monoclinic Gd2O3: theory against experiment

Formation energy. Calculations give -3.519 eV/atom with hybrid DFT (HSE06), -3.451 eV/atom with SevenNet-l3i5 (machine-learned potential), -3.701 eV/atom with DFT (r2SCAN), -3.602 eV/atom with MACE-MPA-0 (machine-learned potential), -3.565 eV/atom with DFT-PBEsol, -3.423 eV/atom with DFT-PBE and -3.778 eV/atom with r²SCAN+rVV10. Experiment gives -1820 kJ/mol, or -3.772 eV/atom (formation enthalpy, powder, 298.15 K, assessed combustion calorimetry), -1819.6 kJ/mol, or -3.7718 eV/atom (formation enthalpy, monoclinic, 298 K) and -433.9 kcal/mol, or -3.763 eV/atom (formation enthalpy, B form, 298 K).

Bulk modulus. Calculations give 146 GPa with DFT (r2SCAN) and 149 GPa with r²SCAN+rVV10. In the lab it is 114 GPa (powder, sonic resonance) and 147 GPa (powder, pressure-volume equation of state).

Density. Calculations give 8.41 g/cm³ with r²SCAN+rVV10, 8.505 g/cm³ with DFT-PBEsol, 8.18 g/cm³ with DFT-PBE, 8.32 g/cm³ with DFT (r2SCAN) and 8.31 g/cm³ with hybrid DFT (HSE06). In the lab it is 8220 kg/m³, or 8.22 g/cm³ (monoclinic) and 8.298 g/cm³ (monoclinic).

Thermal expansion at 300 K. Calculations give 8.3 10⁻⁶/K with DFT (r2SCAN). In the lab it is 10.5 10⁻⁶/K (monoclinic, mean).

Heat capacity at 300 K. Calculations give 106 J/(K mol Gd2O3) with DFT (r2SCAN). Experiment gives 106.7 J/(mol K) (heat capacity, monoclinic, 298 K).

Shear modulus. Calculations give 62 GPa with DFT (r2SCAN) and 63 GPa with r²SCAN+rVV10. Measurements give 58 GPa (monoclinic, polycrystal, 293 K, zero porosity, read from graph).

Debye temperature. Calculations give 372 K with DFT (r2SCAN). In the lab it is 362 K (polycrystal, from elastic constants, sonic resonance).

Young's modulus. Calculations give 162 GPa with DFT (r2SCAN) and 165 GPa with r²SCAN+rVV10. Experiment gives 157 GPa (powder, sonic resonance), 150.3 GPa (polycrystal, room-temperature moduli extrapolated linearly to zero porosity) and 150 GPa (monoclinic, polycrystal, 293 K, zero porosity, read from graph).

Band gap. Calculations give 3.99 eV with DFT (r2SCAN), 2.89 eV with DFT-PBEsol, 2.85 eV with PBEsol+SOC, 5.29 eV with hybrid DFT (HSE06), 2.99 eV with DFT-PBE and 4.05 eV with r²SCAN+rVV10. In the lab it is 5.1 eV (optical gap, roughly, at an unstated temperature, by electron energy-loss spectroscopy, on a thinned polycrystal).